Computed values

rhombohedral CdY₂SiO₆ (space group R3̄, rhombohedral), at the lattice parameters of CdLa₂SiO₆
functional: sX-LDA
calculated smallest direct gap: 4.852 eV

SnSe (space group P21/m), -2% uniaxial strain along [100]
functional: rev-vdW-DF2
calculated smallest direct gap: 0.469 eV
experimental value: unstrained SnSe (orthorhombic (GeS-type, Pnma)): smallest direct gap = 1.07 eV (single crystal, 20 K, photoreflectance)

orthorhombic SrP (space group Immm, orthorhombic), at the lattice parameters of SrAs
functional: DFT-r2SCAN
calculated smallest direct gap: 0.842 eV

GaAlN2 (space group R-3m), +1.5% uniaxial strain along [0001]
functional: B1WC
calculated smallest direct gap: 3.700 eV

orthorhombic InGa₄P₂As₃ (space group Imm2, orthorhombic)
functional: DFT-HSE06
calculated smallest direct gap: 1.402 eV

monoclinic ScNbO₄ (scandium niobate) (space group C2/m, monoclinic), (110)-oriented surface, 11.1 Å thick layer
functional: HISS+SOC
calculated smallest direct gap: 5.984 eV
experimental value: bulk ScNbO4 (monoclinic wolframite-type, P2/c): band gap = 4.8 eV (powder, UV-vis diffuse reflectance)

CsScCdCl6 (space group P312)
functional: DD-r²SCANH
calculated smallest direct gap: 7.469 eV

SrCaMgP₂, film, in (110) orientation,, film thickness ~8 Å, plane indexed on the ordered lattice, Cd replacing the outermost Ca atoms
functional: MGGAC
calculated smallest direct gap: 1.643 eV

rhombohedral B₅P₂AsSb₂ (space group R3m, rhombohedral)
functional: DFT-HSE06
calculated smallest direct gap: 1.938 eV

ZrTi3O8 (space group Pm), +2.4% uniaxial strain along [010]
functional: DFT-HSE06
calculated smallest direct gap: 4.142 eV

orthorhombic Ge₂STe (space group Pmn2₁, orthorhombic)
functional: DSH
calculated smallest direct gap: 1.119 eV

CaTaNbO6 (space group Cm)
functional: evGW0@r²SCAN
calculated smallest direct gap: 6.325 eV